Compound & Space group & Case & Method & Remark & Result & measured \\
\hline
Zr2Bi2N & P-3m1 & - & r²SCAN & - & incompressibility 39 GPa & - \\
Cs2Zn5(HPO4)6·4H2O & P-1 & - & r2SCAN+rVV10 & - & average Bader charge of Cs 0.92 e; average Bader charge of Zn 1.42 e; average Bader charge of H 0.64 e; average Bader charge of P 3.88 e; average Bader charge of O -1.47 e & - \\
KInTe2 & I4/mcm & conduction electrons & r2SCAN+SOC & - & Seebeck coefficient S at T = 300 K and doping concentration 1e+18 cm⁻³ -341 μV/K; Seebeck coefficient S at T = 300 K and doping concentration 1e+19 cm⁻³ -159 μV/K; Seebeck coefficient S at T = 300 K and doping concentration 1e+20 cm⁻³ -73 μV/K; Seebeck coefficient S at T = 300 K and doping concentration 1e+21 cm⁻³ -46 μV/K & - \\
YNi3Zn9 & C2/m & - & r²SCAN & - & imaginary part of the interband dielectric function at 3 eV 13; imaginary part of the interband dielectric function at 5 eV 7.6 & - \\
niobium(110)/barium fluoride (111) (fluorite structure) & - & - & r2SCAN+rVV10 & this method failed a lab check: a work of adhesion's change between two substrates & work of interfacial separation per unit area 0.650 J m-2; work of adhesion (limited to the metal's work of cohesion) 0.651 J m-2; Young contact angle θY 138 deg & - \\
(001)-oriented V2Al3 surface & P4_132 & 6.6 Å film & HSE06 & - & computed energy band gap 0.00 eV & - \\
Cs2Sn2Te5S & P1 & - & PET-OMat-S (machine-learned potential) & - & incompressibility 9 GPa & - \\
Li2CrO4 & R-3 & - & r2SCAN+U & - & cell volume per atom 12.4 Å^3/atom & volume = 12.68 Å³/atom (diffraction) \\
Ba2Ir3O9 & I23 & - & r2SCAN, with independent particles & - & film k at 365 nm 0.78; n (film, λ = 365 nm) 2.19 & - \\
I4/mmm La2BiO2(101)/C2/c niobium pentoxide (001) stack & - & - & r2SCAN+rVV10 & - & shortest distance across the interface 1.95 Å; interface dipole barrier -3.24 eV & - \\
BaTb2S4 & Pnma & fluorine-for-sulfur substitution, site 4c at 0.48 0.25 0.28 & r2SCAN+rVV10 with HSE06 band edges & 4f levels left out & (+1/0) CTL above the VBM 2.55 eV; (+1/0) CTL below the CBM 0.03 eV & - \\
HfNb2Si2 & P4/mbm & neutral vacant hafnium site, Hf-rich & r²SCAN & - & defect formation energy without geometry optimisation 3.80 eV; Δμ_tot 0.0 μB & - \\